Calculations on rhombohedral Y-Rh-Pd compound Y3Rh8Pd (#160) with r2SCAN yield a hull distance of 59 meV per atom, an atomization energy per atom of 5.57 eV/atom, a N(E_F) of 0.89 per eV per atom, a γ_bare of 25.2 mJ/(mol K²) and a calculated density of 9.71 g/cm³.

Calculations on rhombohedral Ru-Ni compound Ru3Ni2 (#166) (with the lattice vectors of Co3Ni2) with PBEsol+DMFT yield a Sommerfeld coefficient γ of 21.570 mJ/(mol K²).

Calculations on tetragonal hafnium titanium silicide HfTi2Si2 (#127) with r2SCAN yield a hull distance of 83 meV per atom, an atomization energy per atom of 5.79 eV/atom, a N(E_F) of 0.73 per eV per atom, a γ_bare of 8.55 mJ/(mol K²), a calculated density of 6.85 g/cm³ and an E_form (SOC) of -0.780 eV/atom.

With r2SCAN, we obtain for hexagonal Ti4InC2Te (#187) a hull distance of 89 meV per atom, an atomization energy per atom of 5.61 eV/atom, a N(E_F) of 0.29 per eV per atom, a γ_bare of 5.44 mJ/(mol K²), a calculated density of 6.29 g/cm³ and an E_form (SOC) of -0.781 eV/atom.

In the lab, LaPO4 (P21/c) shows a heat capacity of 101.3 J/(mol K) (298 K, calorimetry). With r2SCAN, we obtain for LaPO4 (P6222) a heat capacity at constant volume (50 K) of 19.8 J/(mol K), a heat capacity at constant volume (100 K) of 48.6 J/(mol K), a heat capacity at constant volume (200 K) of 82.2 J/(mol K), a heat capacity at constant volume (298 K) of 102.0 J/(mol K), a heat capacity at constant volume (600 K) of 130.8 J/(mol K) and a heat capacity at constant volume (1000 K) of 142.2 J/(mol K).

Calculations on tetragonal V-Ru-Pt compound V5Ru4Pt (#123) with r2SCAN yield a hull distance of 77 meV per atom, an atomization energy per atom of 5.74 eV/atom, a N(E_F) of 0.86 per eV per atom, a γ_bare of 20.2 mJ/(mol K²), a calculated density of 10.28 g/cm³ and an E_form (SOC) of -0.318 eV/atom.

With r2SCAN, we obtain for Ca2PdZn4Si3 (P-4m2) a hull distance of 81 meV per atom, an atomization energy per atom of 3.22 eV/atom, a N(E_F) of 0.29 per eV per atom, a γ_bare of 6.9 mJ/(mol K²) and a calculated density of 4.98 g/cm³.

With r2SCAN, we obtain for Ba8Fe3N8 (C2/m) a hull distance of 38 meV per atom, an atomization energy per atom of 4.30 eV/atom, a N(E_F) of 0.17 per eV per atom, a γ_bare of 7.6 mJ/(mol K²) and a calculated density of 5.43 g/cm³.